r²SCAN run on As2CaP2Pd2 in No. 71 finished: volume per atom = 20.8 A^3/atom
LDA run on As2Ca4CsRb3Sb2 in No. 107 finished: volume per atom = 35.8 A^3/atom
PBEsol run on BaIrRhO6 in P312, +1% uniaxial strain along [0001] finished: volume per atom = 14.7 A^3/atom
r²SCAN run on ThCu5Sn in Pnma finished: volume per atom = 15.8 A^3/atom
r²SCAN run on dioptase (CuSiO3·H2O) finished: volume per atom = 9.9 A^3/atom; vs experiment: volume 9.92 Å³/atom (diffraction)
r²SCAN run on IrRu5TaTi in No. 25 finished: volume per atom = 14.3 A^3/atom
r²SCAN run on F6RbTc in No. 225 finished: volume per atom = 25.6 A^3/atom
r²SCAN run on O6SnTeYb in No. 149 finished: volume per atom = 13.4 A^3/atom
PET-MAD-S 1.6+D3(BJ) (machine-learned potential) run on C4F12P2 in No. 2, pressure: 1.5 GPa finished: volume per atom = 12.0 A^3/atom
PET-OMAD-S+D3(BJ) (machine-learned potential) run on CaMgSe2 in No. 123, (100)-plane biaxial strain: -1.5% finished: volume per atom = 21.5 A^3/atom
r²SCAN run on AsO5Sb in No. 19 finished: volume per atom = 14.2 A^3/atom; vs experiment: volume 14.04 Å³/atom (diffraction)
AFQMC run on zinc-blende SeZn in No. 216, with r2SCAN cell and atomic positions (remark: in a supercell of 8 atoms, carried to the infinite crystal by the RPA) finished: volume per atom = 22.8 A^3/atom; vs experiment: volume 22.55 Å³/atom (diffraction)
r²SCAN run on LuVO4 in Cmcm finished: volume per atom = 14.3 A^3/atom; vs experiment: LuVO4 (I41/amd): volume 12.80 Å³/atom (298 K, diffraction)
r²SCAN run on Sc2MgIr in P4/mmm finished: volume per atom = 19.9 A^3/atom
r²SCAN run on ordered Ga0.625Al0.375P in No. 156 finished: volume per atom = 20.4 A^3/atom
LDA run on As2Po3 in No. 166 finished: volume per atom = 29.1 A^3/atom
HSE06 run on rhombohedral perovskite Br3CsGe finished: volume per atom = 37.9 A^3/atom
r2SCAN+rVV10 run on C6H5CuOS in No. 19 finished: volume per atom = 10.1 A^3/atom; vs experiment: volume 10.59 Å³/atom (diffraction)
HSE06 run on La3Zn2Ge in Cmmm finished: volume per atom = 26.9 A^3/atom
OFR2 run on FeMn2V in No. 225 finished: volume per atom = 11.3 A^3/atom
r2SCAN+SOC run on Ba2H8PdPt in No. 12 finished: volume per atom = 14.3 A^3/atom
PET-OMAD-S (machine-learned potential) run on B2C2Mg in No. 140 finished: volume per atom = 9.0 A^3/atom
r2SCANh run on Mg7Zn4SnO12 in P3m1 finished: volume per atom = 10.0 A^3/atom
PET-OMat-S+D3(BJ) (machine-learned potential) run on Ca3SSe2 in No. 164, pressure: 2 GPa finished: volume per atom = 23.5 A^3/atom